compound; symmetry; case; lab value; theory; average volume per atom [Å3/atom]
orthorhombic silicon disulfide (SiS2); No. 26; no spin; SiS2 (I-42d): volume = 21.34 Å³/atom (diffraction); r²SCAN+rVV10; 21.6
orthorhombic Mo5Cr; No. 65; -; -; r²SCAN; 15.1